Computed values

Q: What does HSE06 give for the B–Ga complex (B_Ga–Ga_i) in wurtzite gallium mononitride [P63mc, no. 186] (remark: B_Ga–Ga_i(+3) has rearranged away from the named sites)?
A: The transition level above valence band (+3/+1) is 1.90 eV and the transition level below conduction band (+3/+1) is 1.30 eV.

Q: What does r2SCAN+rVV10 with HSE06 band edges give for P63/mmc Co(10-11) on Pnma CaSnO3(001) (remark: this method failed a lab check: a barrier's change between two metals on one substrate)?
A: The electron barrier is 0.669 eV and the hole barrier is 3.54 eV.

Task: estimate the HISS result for iron cobalt germanide (Fe2CoGe) [P4/mmm, no. 123] (-1% biaxial strain in the (100) plane).
Answer: magnetic moment 2.01 μB per atom
Experiment gives unstrained Fe2CoGe (F-43m) a saturation moment per atom of 1.25 μB (polycrystal, 5 K, SQUID magnetometry at 5 T).

Q: What does r2SCAN with HSE06 band edges give for interstitial Y in Y2ZnS4 [Pnma] (remark: further charges may be stable)?
A: The unpaired electrons (charge +3) is 0.00, the unpaired electrons (charge +2) is 1 and the unpaired electrons (charge +1) is 0.00.